| Formula | Space group | Case | Theory | Remark | Result | experimental value |
|---|---|---|---|---|---|---|
| tribarium silicate | I4/mcm, no. 140 | vacancy on the O sublattice (V_O), Wyckoff position 4c at (0, 0, 0), growth conditions giving the defect its lowest formation energy | r²SCAN with HSE06 band edges | further charges may be stable | formation energy for E_F in the middle of the band gap -0.27 eV | - |
| SnAgYS3 | Pnma, no. 62 | - | r²SCAN | - | cell volume per atom 24 A^3/atom | - |
| FeNi2 | C2/m | - | r²SCAN | - | magnetization M 1.4 μB per atom | FeNi2 (alloy, Fm-3m): saturation moment per atom = 1.444 μB (2 K, SQUID) |
| Mn3P | I-4, no. 82 | - | HSE06 | - | electronic density of states near the Fermi level (within about 0.4 eV) 0.342 states/eV per atom; spin polarization near E_F -7.20 %; maximum site-projected spin moment 3.281 Bohr magnetons | - |
| NbInBi2O7 | Imma, no. 74 | - | r²SCAN | has imaginary modes; without LO-TO splitting | top zone-centre optical mode 869 cm⁻¹ | - |
| RuW6Ta | P4/mmm, no. 123 | - | r²SCAN | - | electronic density of states near the Fermi level (within about 0.2 eV) 0.660 states/eV per atom; arithmetic mean of the Voigt and Reuss shear moduli 131.8 GPa; isotropic Young's modulus in the Voigt–Reuss–Hill (VRH) scheme 345.3 GPa; single-crystal elastic constant C11 478.3 GPa; single-crystal elastic constant C12 218.5 GPa; single-crystal elastic constant C13 213.6 GPa | - |
| AlGa2La3O9 | P-3m1, no. 164 | negative charge carriers (e⁻) | r²SCAN + SOC | - | absolute Seebeck coefficient S(T = 600 K) at doping level N = 1e+18 cm⁻³ -580 uV/K; absolute Seebeck coefficient S(T = 600 K) at doping level N = 1e+19 cm⁻³ -382 uV/K; absolute Seebeck coefficient S(T = 600 K) at doping level N = 1e+20 cm⁻³ -194 uV/K; absolute Seebeck coefficient S(T = 600 K) at doping level N = 1e+21 cm⁻³ -58 uV/K | - |
| Rb5Br2Cl3 | C2/m, no. 12 | - | r²SCAN+rVV10 | - | formation energy relative to the convex hull 45 meV per atom; E_coh per atom 3.22 eV atom⁻¹; ρ 3.07 g/cm3 | - |